Simulation summary

According to DFT (PBEsol), hcp Mg (remark: doubtful) has a density of states N(E) averaged over approximately E$_{F}$ ± 0.2 eV of 0.377 states/eV per atom. According to DFT (r2SCAN), VWC$_{2}$ in P$\bar{6}$m2, hexagonal has a density of states N(E) averaged over approximately E$_{F}$ ± 0.2 eV of 0.635 states/eV per atom, a Fermi-surface average of v$_{F}$ of 2.654 10⁵ m/s, a Voigt–Reuss–Hill shear modulus of 200.1 GPa, an E$_{Hill}$ of 502.5 GPa, a single-crystal elastic constant C11 of 597.4 GPa and a single-crystal elastic constant C12 of 212.8 GPa. According to DFT (r2SCAN), fcc Pd (-1% biaxial strain in the (001) plane) has a density of states N(E) averaged over approximately E$_{F}$ ± 0.2 eV of 2.027 states/eV per atom, a Fermi-surface average of v$_{F}$ of 2.945 10⁵ m/s, a polarization-averaged intraband plasma energy of 7.359 eV, an ω$_{p}$ (basal plane) of 7.368 eV, a Drude plasma energy ħω_p along the c axis of 7.342 eV and a ⟨ρλ⟩ (orientational average) of 4.316 10⁻¹⁶ Ω m². Experimentally, unstrained Pd (Fm-3m) has a plasma energy of 5.5 eV and a plasma energy of 5.46 eV (Drude fit by eye to infrared optical constants). At the DFT (PBEsol) level, a (001) film of NiGe (about 9 Å thick, with Si for the outermost Ge) (remark: doubtful) shows a density of states N(E) averaged over approximately E$_{F}$ ± 0.2 eV of 0.512 states/eV per atom. According to DFT (PBEsol), cubic Laves phase Zn$_{2}$Zr (-2% uniaxial strain along [001]) has a density of states N(E) averaged over approximately E$_{F}$ ± 0.2 eV of 1.217 states/eV per atom, a polarization-averaged intraband plasma energy of 3.815 eV, an ω$_{p}$ (basal plane) of 3.834 eV, a Drude plasma energy ħω_p along the c axis of 3.777 eV, a ⟨ρλ⟩ (orientational average) of 9.700 10⁻¹⁶ Ω m² and a basal-plane ρλ of 9.521 10⁻¹⁶ Ω m². According to WC, H-phase AlTi$_{2}$N (at 10 GPa) has a density of states N(E) averaged over approximately E$_{F}$ ± 0.2 eV of 0.437 states/eV per atom. At the DFT (PBE) level, the (010) surface of Ta2WMoSi8 in Cmm2 (8.0 Å film) shows a density of states N(E) averaged over approximately E$_{F}$ ± 0.2 eV of 0.494 states/eV per atom. According to DFT (r2SCAN), alpha-Sn in Fd-3m (+0.8% biaxial strain in the (110) plane) has a density of states N(E) averaged over approximately E$_{F}$ ± 0.2 eV of 0.035 states/eV per atom, a strain-induced change in total energy of 1.258 meV/atom and an average in-plane normal stress (+ tensile, − compressive) of 0.691 GPa.